DFT (r2SCAN) gives zircon thorium germanate a static dielectric constant of 14.
In the lab, unstrained HfO2 (phase not stated) shows an electronic permittivity of 4 (from refractive index squared). DFT-PBEsol gives HfO2 (space group P42/nmc) (-1% biaxial strain in the (001) plane) a mean electronic relative permittivity of 5.129.
DFT-PBEsol predicts that Hf1 N2 Ta1 (space group No. 187) has a volume of 11 Å³/atom.
PET-OMat-S (machine-learned potential) predicts that Mo1 N2 Ti1 (space group No. 187) has a shear modulus (Hill average) of 201.9 GPa, a Young's modulus (Hill average) of 498.7 GPa, an elastic constant C11 of 573.8 GPa, an elastic constant C12 of 183.7 GPa, an elastic constant C13 of 165.6 GPa and an elastic constant C33 of 644.6 GPa.
BLYP predicts that vacancy-ordered double perovskite cesium platinum iodide has a bulk modulus of 11 GPa.
AM05 gives La3 Li1 (space group No. 221) a bulk modulus of 27 GPa.
DFT (r2SCAN) gives C2 S1 Sn1 Ti4 (space group No. 187) a bulk modulus of 160 GPa.
DFT-PBE gives Cu1 Ni1 Ru1 (space group No. 107) (+1.5% uniaxial strain along [100], other dimensions held) a density of states within about 0.2 eV of the Fermi level of 1.301 states/eV per atom, a mean Fermi velocity of 2.693 10⁵ m/s, an energy relative to the unstrained cell of 2.525 meV/atom and a uniaxial stress, positive in tension of 4.302 GPa.
DFT (r2SCAN) gives C6 Mo1 Nb6 (space group No. 148) a formation energy of -0.6 eV/atom.
linear response in r2SCAN predicts that Ga1 In1 Pd1 Te3 (space group No. 156) has an electron-phonon coupling λ in r2SCAN of 0.82.
PET-MAD-S 1.6 (machine-learned potential) gives Pt1 Ru2 W1 (space group No. 225) a lowest optical phonon at the zone centre (negative if imaginary) of 61.99 cm⁻¹.
r2SCAN+D4 gives ordered ZrTe2.5S0.5 (space group No. 6) a formation energy of -0.9 eV/atom.
DFT (r2SCAN) predicts that Al2 Pd1 Ru1 (space group No. 123) has a density of 8.02 g/cm³, a cohesive energy of 5.29 eV/atom and a states at Fermi level of 0.181 per eV per atom.
In the lab, Li2O (Fm-3m) shows a band gap of 8.0 eV. WC gives Li2O (space group Fm-3m) a calculated band gap of 4.9 eV.
DFT (r2SCAN) predicts that Ag1 O6 Rb1 Ta2 (space group No. 225) has a net magnetic moment of 0.0 μB/atom.
In the lab, BiBr0.5I0.5 (alloy, C2/m) shows a band gap of 0.1 eV (77 K, laser ARPES on cleaved). hybrid DFT (HSE06) predicts that Bi2IBr (space group C2/m) has a calculated band gap of 1.3 eV.
r2SCAN+U predicts that Cu1 Fe2 Na3 O6 (space group No. 12) has a formation energy of -1.6 eV/atom.
DFT-PBE gives ordered BaI1.6Cl0.4 (space group No. 12) a net magnetic moment of 0.0 μB/atom.
PBE force theorem, mean field gives Cl5 Cs2 Ni1 (space group No. 123) (transition: Néel) a mean-field Néel temperature by the force theorem of 257 K.
HSE06+D3 predicts that Ag1 Hg4 I1 Te4 (space group No. 8) has a volume of 33 Å³/atom.
Experimentally, AlAs (F-43m) has a volume of 22.67 Å³/atom (diffraction). PET-OMAD-S (machine-learned potential) predicts that WZ aluminum arsenide has a volume of 23 Å³/atom.
As measured, SnP (I4mm) has a density of 5.68 g/cm³ (GeP type, tetragonal, high-pressure phase quenched to ambient, powder X-ray diffraction). DFT (r2SCAN) gives tin monophosphide (space group No. 107) a density of 5.55 g/cm³, a cohesive energy of 3.33 eV/atom and a states at Fermi level of 0.24 per eV per atom.
DFT (r2SCAN) gives elpasolite Cs2NaBiF6 a shear modulus of 19.4 GPa and a Young's modulus of 50 GPa.
Measurements on BaSnS2 (P21/c) find a density of 4.6298 g/cm³ (monoclinic, from X-ray cell). DFT (r2SCAN) gives BaSnS2 (space group P21/c) a density of 4.58 g/cm³, an energy above competing phases of 42 meV/atom and a cohesive energy of 4.27 eV/atom.
PBEsol+DMFT at 600 K with J = 0.5 eV and a fixed double counting gives Lu1 Se4 Ti2 (space group No. 12) (j: 0.5, double counting: fixed, kelvin: 600) a magnetic ions' share of the states at the poorer edge of the gap by DMFT, taken as 0 if there is no gap or a wide band sets it of 0.0 %.
r2SCAN+rVV10 predicts that Al1 C1 Sc1 Ti2 (space group No. 123) has a net magnetic moment of 0.0 μB/atom.
Measurements on PdTe2 (CdI2 type, P-3m1) at ambient pressure find a resistivity of 60 μΩ cm (ceramic, 300 K, electrical resistivity). Measurements on PdTe2 (CdI2-type, P-3m1) at ambient pressure find a resistivity of 70 μΩ cm (single crystal, in the basal plane, 300 K, electrical transport). Measurements on PdTe2 (P-3m1) at ambient pressure find an electron–phonon coupling constant of 0.59 (polycrystal, by McMillan's formula, McMillan formula with mu* = 0.13). DFT-PBEsol gives palladium ditelluride (space group No. 164) (at 1 GPa) (remark: doubtful: the k-mesh, or the interpolation on it, may be too coarse) a resistivity from phonons at 300 K (in the basal plane) of 15.86 μΩ cm, a resistivity from phonons at 300 K (along c) of 19.25 μΩ cm, an electron-phonon coupling constant λ of 0.538 and an electrons' mean free path at 300 K of 8.389 nm.
DFT (r2SCAN) gives Ca2 Mn1 O6 Os1 (space group No. 14) a largest altermagnetic splitting of 0.10 eV, a mean altermagnetic splitting of 0.023 eV and a lead of the best altermagnetic order over the best other of 17.6 meV per magnetic atom.
hybrid DFT (HSE06) gives Li5 O1 P1 (space group No. 12) a calculated least direct gap of 2.39 eV.
DFT-PBEsol predicts that B1 Ga1 P2 (space group No. 156) has a shear modulus (Hill average) of 81.56 GPa, a Young's modulus (Hill average) of 196.7 GPa, an elastic constant C11 of 217.2 GPa, an elastic constant C12 of 52.21 GPa and an elastic constant C13 of 40.84 GPa.
DFT-PBEsol predicts that nickel monoboride (space group No. 63) has a lowest optical phonon at the zone centre (negative if imaginary) of 207.8 cm⁻¹, an electron-phonon coupling constant λ of 0.224 and an electrons' mean free path at 300 K of 11.66 nm.
DFT (r2SCAN) gives H2 Li2 Na1 P1 (space group No. 26) an energy above competing phases of 51 meV/atom and a cohesive energy of 2.49 eV/atom.